Computed values

According to HSEsol, calcium cadmium arsenide (Ca2CdAs2) in Cmc2_1 has an average volume per atom of 24.8 A^3/atom. Experimentally, it has a volume of 25.44 Å³/atom (296 K, diffraction).

According to r2SCAN+U, iron rhodium oxide (FeRhO4) in I4_1md has an average volume per atom of 10.2 A^3/atom.

According to PBE, Ti2WRu3 intermetallic in P4/mmm has an average volume per atom of 14.7 A^3/atom.

At the PBEsol level, α-GeTe in R3m (+3% biaxial strain in the (11-20) plane) shows an average volume per atom of 27.4 A^3/atom. When unstrained GeTe (Fm-3m) is measured, the volume is 27.16 Å³/atom (diffraction).